Simulation summary

Crystal & Space group & Case & Theory & Remark & Result & observed \\
\hline
Te2Cl & Cm, #8 & - & r2SCAN+rVV10 & - & magnetic moment 0.0 Bohr magnetons per atom & - \\
Ag2TeO3 & P2_1/c, #14 & compare: mixture & RPBE & - & volume V from the Hammer–Hansen–Nørskov functional (RPBE) 25.06 Å³/atom; formation energy computed using the RPBE functional -0.477 eV/atom & volume 15.13 Å³/atom (diffraction) \\
TiCuAl & P3m1, #156 & - & PBEsol & without LO-TO splitting & highest-frequency Γ mode without LO–TO splitting 295 cm⁻¹ & - \\
Tl2CdSnTe4 & I-42m & - & r2SCAN+rVV10 & - & conduction-band density of states effective mass 0.51 m0; electron effective mass in the lightest direction 0.18 m0; electron effective mass in the heaviest direction 0.24 m0; energy separation to the next conduction band at the CBM 1.81 eV; m*_DOS,h 0.49 m0; hole effective mass in the lightest direction 0.31 m0 & - \\
CoTiF8 & C2/m, #12 & - & r2SCAN+U & - & largest atomic magnetic moment 2.26 μB; spontaneous magnetization 0.00 T; E(lowest non-FM order) − E(FM) -10.4 meV per magnetic atom & - \\
clinosafflorite (CoAs2) & - & shear strain of +4.5% between the [010] and [001] directions & r2SCANh & doubtful: the step to a band edge, which was taken from another method's bands, may not hold here & computed VBM–CBM gap 0.6 eV & unstrained CoAs2 (P21/c): band gap 0.35 eV (thermal gap, approximate) \\
Cs2KOsO6 & Fmm2, #42 & - & r2SCAN & - & ρ 5.25 g cm⁻³; energy above the convex hull of competing phases 8 meV atom⁻¹; cohesive energy (E_coh) 4.18 eV/atom & - \\
LiZnHB2O5 & P1, #1 & - & HSE06 & - & computed VBM–CBM gap 6.0 eV & - \\
KAlHF3 & P4bm, #100 & - & r2SCAN+rVV10 & - & ρ 2.72 g cm⁻³; energy above the convex hull of competing phases 22 meV atom⁻¹; cohesive energy (E_coh) 4.43 eV/atom & - \\
NbSe2 & P-3m1, #164 & - & r2SCAN+D4 & - & largest atomic magnetic moment 0.18 μB; spontaneous magnetization 0.01 T; unsigned degree of spin polarisation at EF 4 % & - \\
Sb2Po2Te & R-3m, #166 & - & HSE06 & - & computed VBM–CBM gap 0.0 eV & - \\
Ba3In2S5Cl2 & Amm2 & - & r2SCAN+rVV10 & - & magnetic moment 0.0 Bohr magnetons per atom & - \\